Calculations on MgGeN2 (I-42d) with r2SCANh yield a computed minimum vertical band gap of 3.849 eV. Experiment gives MgGeN2 (Pna21) a band gap of 4.28 eV (film, optical transmittance).

Calculations on CuAu-ordered GaP$_{0.5}$As$_{0.5}$ with GW (G0W0@PBE) yield a computed minimum vertical band gap of 1.938 eV. In the lab, GaP0.5As0.5 (alloy, F-43m) shows a smallest direct gap of 2.04 eV (polycrystal, 1e+17 carriers per cm³, 300 K, electroreflectance).

Calculations on B3 beryllium monosulfide (uniaxially strained by +1.6% along [111]) with GW (G0W0@PBE) yield a computed minimum vertical band gap of 7.109 eV.

With GW (G0W0@PBE), we obtain for zinc-blende boron monophosphide (+3% biaxial (001) strain at constant perpendicular cell length) a computed minimum vertical band gap of 3.963 eV. When BP (F-43m) is measured, the smallest direct gap is 4.25 eV (film, photo- and electroreflectance).

Calculations on Co1 Li1 Se2 (#166) with WC yield a computed minimum vertical band gap of 0.467 eV.

With PBE+D3(BJ), we obtain for a two-dimensional (2D) nanosheet of Ga6 Se5 Te1 (#8) (2 monolayers) a computed minimum vertical band gap of 1.386 eV.

Calculations on MgPbSe2 (R-3m) with PBE0@PBE yield a computed minimum vertical band gap of 1.880 eV.

With HSE06@PBE, we obtain for cubic potassium silicofluoride (#225) a computed minimum vertical band gap of 9.799 eV. When it is measured, the optical gap is 9.6 eV (powder, 7.3 K, exciton peak in synchrotron VUV luminescence excitation spectrum).

Calculations on PtS (platinous sulfide) (#131) (at a pressure of 6 GPa) with GW (G0W0@PBE) yield a computed minimum vertical band gap of 1.104 eV. As measured, PtS (P42/mmc) at ambient pressure has an optical gap of 0.8 eV (298 K).

Calculations on KCdCl$_3$ (potassium trichlorocadmate) (#221) with GW (G0W0@LDA) yield a computed minimum vertical band gap of 4.633 eV.

With PBE0, we obtain for KF (potassium fluoride) (#225) (at a pressure of 9 GPa) a computed minimum vertical band gap of 10.25 eV. Measurements on KF (rocksalt, Fm-3m) at ambient pressure find a band gap of 10.7 eV.

Calculations on Ga2 N6 Sc1 Y3 (#8) (same cell size and shape as ScGa$_2$In$_3$N$_6$) with HSE06 yield a computed minimum vertical band gap of 3.388 eV.

With PBEsol, we obtain for half-Heusler lithium zinc phosphide (-2.25% [111] uniaxial strain, lateral dimensions fixed) a computed minimum vertical band gap of 1.622 eV.

Calculations on cubic gallium monoarsenide (uniaxially strained by -1.2% along [110]) with HSE06@PBE yield a computed minimum vertical band gap of 1.229 eV. In the lab, unstrained GaAs (cubic, F-43m) shows a band gap of 1.42 eV (direct).

Calculations on a sheet of InGaTe2 (two layers, turned 180°, Te over Te) with PBE0+D3(BJ)-ATM yield a computed minimum vertical band gap of 2.522 eV.

With PBE0@PBE, we obtain for Cd2 Se3 Zn1 (#119) (-3% biaxial (001) strain at constant perpendicular cell length) a computed minimum vertical band gap of 2.312 eV. In experiments on unstrained Cd2 Se3 Zn1 (alloy, P63mc), the band gap is 1.99 eV (295 K, photoluminescence).

Calculations on Al1 In1 O3 (#161) (uniaxially strained by -1% along [1$\bar{1}$00]) with PW91 yield a computed minimum vertical band gap of 2.556 eV.

Calculations on a two-dimensional (2D) nanosheet of ordered InSe$_{0.5}$S$_{0.5}$ (+1% in-plane biaxial strain) with HSE03 yield a computed minimum vertical band gap of 2.080 eV.

Calculations on ordered Sc$_{0.5}$Al$_{0.5}$N (#115) (under biaxial strain of +1% in the (001) plane) with LDA yield a computed minimum vertical band gap of 2.767 eV.

With HSE06@PBE, we obtain for Ge1 Si4 Sn1 (#44) a computed minimum vertical band gap of 0.839 eV.

Calculations on Li$_2$ZrN$_2$ (lithium zirconium nitride) (#164) (+3% [11$\bar{2}$0] uniaxial strain, lateral dimensions fixed) with GW (G0W0@PBE) yield a computed minimum vertical band gap of 3.348 eV.

Calculations on Al1 Ga1 In2 O1 S5 (#8) (uniaxially strained by -2.4% along [010]) with HSE06@PBE yield a computed minimum vertical band gap of 1.341 eV.

Calculations on rock-salt CaO (Fm-3m) (at 8 GPa) with r2SCAN yield a computed minimum vertical band gap of 4.521 eV. As measured, CaO (NaCl structure, Fm-3m) at ambient pressure has a smallest direct gap of 6.88 eV (2 K, at X).

Calculations on NaPF$_6$ (sodium hexafluorophosphate) (#225) (under biaxial strain of +4.5% in the (001) plane) with HSE06@PBE yield a computed minimum vertical band gap of 9.493 eV.